Potassium
Ionization energy: 4.34 eV

Gold
Ionization energy: 9.23 eV